Computed values

* zinc indium sulfide (P2/m): r2SCAN+rVV10 energy above hull 14 meV/atom, cohesive energy 3.58 eV/atom, density 4.39 g/cm³ [lab value: ZnIn2S4 (layered hexagonal): density 4.38 g/cm³]
* copper cadmium gallium telluride (CuCd2GaTe4) (I-42m): r2SCAN + SOC (remark: The undoped crystal's own electrons and holes change the coefficient by 10 μV/K or more up to 10¹⁹ per cm³ at 900 K, and the second set's often at heavier doping and lower temperature too. Those values hang on the gap, and on giving electrons and holes the same relaxation time. r2SCAN usually makes a gap too narrow. HSE06 gives these bands a gap of 1.09 eV) undoped Seebeck coefficient with scattering by density of states (600 K) -505 μV/K, undoped Seebeck coefficient with scattering by density of states (900 K) -334 μV/K
* magnesium nickel arsenide (MgNi7As2) (I4/mmm): DFT (r2SCAN) colour CIELAB (L*) 82, colour CIELAB (a*) -1, colour CIELAB (b*) 8, colour CIELAB (C*) 8
* EuB2H6 (C2/m): r2SCAN shifted to the HSE06 gap refractive index at 589 nm (at 49° from c) 1.95, refractive index at 589 nm (at 14° from a) 2.05, refractive index at 589 nm (along b) 2.05
* beryllium thallium aluminum selenide (BeTlAlSe4) (I-4): DFT (PBEsol) (remark: doubtful) mean electronic relative permittivity 8.950, long-wavelength refractive index (mean over directions) 2.992
* bismuth cobaltite (Pnma): r2SCAN+U volume 11.8 Å³/atom
* CsNpSiS4 (P-1): r2SCAN+rVV10 shifted to the HSE06 gap onset of direct absorption at 1 per μm 3.19 eV, calculated onset above band gap 0.03 eV, onset of direct absorption at 10 per μm 3.78 eV, direct absorption at 589 nm 0.00 per μm, efficiency of an ideal solar cell 0.5 μm thick by direct absorption 2.8 %
* bismuth hafnium tantalum oxide (BiHfTaO6) (P-31c): DFT (r2SCAN) shear modulus 69.7 GPa, Young's modulus 181 GPa, Poisson ratio 0.30, density 8.93 g/cm³, hydrostatic bulk modulus 138 GPa, universal anisotropy index 0.65
* In4GaAs2Sb3 (I-4m2): DFT (PBEsol) formation energy -0.10 eV/atom
* niobium rhenium molybdenum selenide (NbReMo2Se8) (Pmm2), -1.5% biaxial strain in the (010) plane: rVV10 volume 20.9 Å³/atom
* SrBi2O6 (P-31m), +3% uniaxial strain along [11-20]: MS1 volume 16.6 Å³/atom [lab value: unstrained SrBi2O6 (P-31m): volume 15.77 Å³/atom (diffraction)]
* AgInSeS (R3m): DFT (PBEsol) volume 20.4 Å³/atom